Calculated properties

With HSE06, we obtain for CrN2 in P-6m2 a calculated energy band gap of 0.5 eV.
Calculations on triclinic C10H8F3LiN4O in No. 2 with HSE06 yield a calculated energy band gap of 4.5 eV.
With r2SCAN, we obtain for orthorhombic Y-Au-Zn compound YAu2Zn4 in No. 65 a calculated energy band gap of 0.0 eV.
Calculations on ZnIn4As4S in R3m with r2SCAN+D4+SOC (remark: doubtful: the gap is so narrow that the bands may be crossed or inverted) yield a calculated energy band gap of 0.1 eV.
Calculations on tetragonal Br5ClHfK2 in No. 107 (with the lattice vectors of Rb2HfClBr5) with HSE06 yield a calculated energy band gap of 4.4 eV.
With G0W0 with spin-orbit coupling, we obtain for cubic F12P4Pd in No. 217 a calculated energy band gap of 7.7 eV.
Calculations on cubic CsPaPo3 in No. 221 with HSE06 yield a calculated energy band gap of 0.6 eV.
Calculations on tetragonal sodium calcium vanadium oxide Na2CaV4O12 in No. 125 with HSE06 yield a calculated energy band gap of 4.4 eV. In experiments on Na2CaV4O12 (P4/nbm), the band gap is 2.92 eV (powder).
Calculations on K2SrNpS4 in P2/m with HSE06 yield a calculated energy band gap of 2.3 eV.
With HSE06, we obtain for cubic nickel indium carbide Ni6In2C in No. 225 a calculated energy band gap of 0.0 eV.
Calculations on cubic francium potassium arsenide FrK2As in No. 225 with r2SCAN yield a calculated energy band gap of 1.1 eV.
Calculations on monoclinic Ag-Au-Sn compound Ag2Au3Sn in No. 5 with HSE06 yield a calculated energy band gap of 0.0 eV.
Calculations on tetragonal ordered TiPtNiIn0.5Al0.5 in No. 115 (under an applied pressure of 3 GPa) with PBEsol yield a calculated energy band gap of 0.0 eV.
Calculations on monoclinic strontium bismuth molybdenum oxide SrBi2Mo4O16 in No. 15 with HSE06 yield a calculated energy band gap of 4.0 eV.
With r2SCAN, we obtain for Zr2Pt2Ge in P4/mbm a calculated energy band gap of 0.0 eV.
With HISS+SOC, we obtain for trigonal vanadium tungsten tantalum carbide VWTaC3 in No. 156 a calculated energy band gap of 0.0 eV.
With r2SCAN, we obtain for monoclinic Sc-Mg compound ScMg5 in No. 12 a calculated energy band gap of 0.0 eV.
With LDA, we obtain for stannite Cu2S4SnZn (uniaxially strained by +3% along [100], zero transverse strain) a calculated energy band gap of 0.0 eV.
Calculations on hexagonal Ca-Mg-In compound Ca2Mg6In3 in No. 189 with r2SCAN yield a calculated energy band gap of 0.0 eV.
With r2SCAN, we obtain for monoclinic S2SeSr6Te3 in No. 5 a calculated energy band gap of 2.3 eV.
Calculations on W2TiSiC4 in P3m1 (+1% biaxial strain in the (0001) plane) with HISS yield a calculated energy band gap of 0.0 eV.
Calculations on VRuP in P21/m with r2SCAN yield a calculated energy band gap of 0.0 eV.
Calculations on Sc3MoO7 in C2221 with HSE06 yield a calculated energy band gap of 1.3 eV.
With TPSSh, we obtain for triclinic As2Br3Fe2N3 in No. 1 a calculated energy band gap of 1.1 eV.
Calculations on hexagonal yttrium nickel silicide YNi3Si2 in No. 191 with r2SCAN yield a calculated energy band gap of 0.0 eV.
With HSE06, we obtain for monoclinic Al(NO3)3·6H2O in No. 15 a calculated energy band gap of 5.7 eV.
With r2SCAN, we obtain for tetragonal V-Fe-Rh compound VFe6Rh in No. 123 a calculated energy band gap of 0.0 eV.
With r2SCAN, we obtain for TbNiSi2 in Cmcm (remark: 4f levels left out) a calculated energy band gap of 0.0 eV.
With r2SCAN, we obtain for ScHO in F-43m a calculated energy band gap of 3.4 eV.
With CAM-B3LYP, we obtain for Li2V2Se3S in P3m1 a calculated energy band gap of 2.7 eV.
Calculations on monoclinic Br3CaH3S in No. 8 with r2SCAN+rVV10 yield a calculated energy band gap of 4.8 eV.
With DD-RSH-CAM with spin-orbit coupling, we obtain for monoclinic magnesium zinc selenide MgZn2Se3 in No. 9 a calculated energy band gap of 3.4 eV.